Calculated properties

inverse spinel magnesium thioindate (Imma), at the r2SCAN geometry | HSE06 with spin-orbit coupling | calculated direct band gap 1.98 eV
Sc4C2BiS (P-6m2) | DFT (r2SCAN) | bulk modulus B0 110 GPa
La3SiN (P4/mbm) | r2SCAN+rVV10 | heat of formation -1.0 eV/atom
CaRuO4 (Pbcn), (001) slab, outermost layer O, subsurface O, from the bulk band edges | hybrid DFT (HSE06) | surface ionization potential (IP) 7.4 eV
NaLiZnP2O7 (C2221) | DFT (r2SCAN) | energy above hull (E_hull) 0.0 meV per atom | cohesive energy per atom 4.93 eV/atom | density 3.03 g cm⁻³
C16H20CuN14 (P-1) | r2SCAN+rVV10 | valence band edge splitting ΔEv between spin channels 0.15 eV | energy separation between the spin-up and spin-down conduction band minima 0.73 eV
BaCu2As2 (I4/mmm) | DFT (r2SCAN) | average Ba Bader charge 1.32 e | average Cu Bader charge 0.17 e | average As Bader charge -0.83 e
Tm6TeO12 (R-3) | DFT (r2SCAN) | average volume per atom 13 Å³/atom
Co2PtCu (Pmmm) | hybrid DFT (HSE06) | DOS near EF (about ±0.2 eV) 0.346 states/eV per atom | spin polarization near EF -41.75 % | maximum site-projected spin moment 2.227 μB
2H delafossite silver aluminium oxide | DFT (r2SCAN) | single-crystal elastic constant C11 317 GPa | single-crystal elastic constant C12 91.1 GPa | single-crystal elastic constant C13 67.2 GPa | single-crystal elastic constant C33 509 GPa | single-crystal elastic constant C44 17.4 GPa
La6Ge3Se14 (P3) | r2SCAN+rVV10 | energy above hull (E_hull) 0.0 meV per atom | cohesive energy per atom 4.94 eV/atom | density 5.83 g cm⁻³
amorphous Hf76La16Si8 oxynitride with 44% N | DFT (r2SCAN) (remark: a learned potential made the glass) | DC dielectric constant 21.689
KIr2O6 (P-31m) | DFT (r2SCAN) | heat of formation -1.0 eV/atom
C14 Laves phase ErRe2 | DFT (r2SCAN) | CIELAB lightness 83 | a* value 2 | color parameter b* 5
CaLaAlGeN4 (I-4) | hybrid DFT (HSE06) | heat of formation -1.0 eV/atom
Nb6CP2 (C2/m) | DFT (r2SCAN) | interband contribution to ε2 at 0.5 eV 70 | interband contribution to ε2 at 0.75 eV 50 | interband contribution to ε2 at 1 eV 37 | interband contribution to ε2 at 1.25 eV 35 | interband contribution to ε2 at 1.5 eV 33 | interband contribution to ε2 at 2 eV 25
Sr6ZnNb2O12 (C2/m) | DFT (r2SCAN) | density 5.32 g cm⁻³
CaMg5Ga2 (Immm) | DFT (r2SCAN) | a-axis resistivity at room temperature 15 μΩ cm | b-axis resistivity at room temperature 17 μΩ cm | c-axis resistivity at room temperature 14 μΩ cm
TiAlN2 (I41/amd) | DFT (PBEsol) | heat of formation -1.5 eV/atom
LaSb5O12 (R-3m) | DFT (r2SCAN) | heat of formation -1.9 eV/atom
Au3SnBi2 (Cmcm) | r2SCAN+rVV10 | real part of the dielectric function at 633 nm -13 | ε2 at 633 nm 18
Ac4PdO7 (C2/m) | DFT (r2SCAN) | effective mass of electrons 0.49 m_0
Al5Sb3Te3 (Pmm2) | r2SCAN and r2SCAN+rVV10 | maximum Pockels coefficient r_max 3.03 pm/V | largest EO figure of merit n³r 74.9 pm/V | maximum electro-optic figure of merit n³r/ε (ε along the field) 7.14 pm/V
4H-SiC channel with an a-Lu0.8Si0.2O1.6 dielectric | r2SCAN with hybrid band edges (remark: a learned potential made the glass) | valence-edge offset (barrier for holes from 4H-SiC into Lu0.8Si0.2O1.6) 2.361 eV
hexagonal calcium monoaluminate | DFT (r2SCAN) | maximum polar-mode LO frequency ωLO 926 1/cm
Ta2NiS6 (P-3m1) | r2SCAN+rVV10 (remark: the magnetic order is undecided) | maximum magnetic moment on an individual atom 0.29 μB | μ_0M_s 0.09 T | absolute value of the spin polarization at EF 54 % | energy of the lowest non-ferromagnetic order relative to the ferromagnetic state 0.0 meV per magnetic atom
CuAl (Pmma) | PET-OMAD-S (machine-learned potential) | VRH shear modulus G 39.36 GPa | E_Hill 106.1 GPa | Γ-point frequency of the computational cell's topmost phonon branch 317.0 1/cm | isotropic Poisson ratio (VRH) 0.348 | longitudinal sound velocity vl (polycrystalline) 5.397 km/s | polycrystalline shear wave velocity 2.604 km/s; vs experiment: CuAl (C2/m): Young's modulus = 155 GPa
B2 HfRu | PET-OMat (a learned potential that was trained on PBE), at its own relaxed structure and not DFT's | average volume per atom 17 Å³/atom; vs experiment: volume = 16.77 Å³/atom (diffraction)
YCuOSe (P4/nmm), vacancy on the O sublattice, under the most favorable growth conditions for the defect | r2SCAN with HSE06 band edges (remark: further charges may be stable) | E_form (EF at midgap) 2.53 eV
K4PtAs2 (R-3m), temp. 300 K | r2SCAN+rVV10 | κ_lat 0.93 W/(m K) | phonon thermal conductivity of the isotopically pure crystal 0.93 W/(m K) | lattice thermal conductivity at a crystallite size of 100 nm 0.74 W/(m K) | phonon thermal diffusivity Dph 0.80 mm²/s | CV 1.15 MJ/(m³ K) | Cv-weighted anharmonic phonon linewidth as % of frequency 4.5
Cu5Zn8 (I-43m) | DFT (r2SCAN) | temperature coefficient of resistivity at room temperature 0.35 % per K | ρ(77 K) 1.2 μΩ cm | resistivity of a 8 nm nanowire along the most favorable of the three axes at room temperature 32 μΩ cm | current-weighted electron mean free path at room temperature 25 nm | transport relaxation time τtr (Drude model, 300 K) 20 fs | electron thermal conductivity ke at room temperature (WF law) 110 W/(m K)
Sc5ZrN6 (C2/m) | DFT (r2SCAN) | R at λ = 450 nm 29 % | R at λ = 550 nm 19 % | R at λ = 633 nm 11 % | R at λ = 650 nm 10 %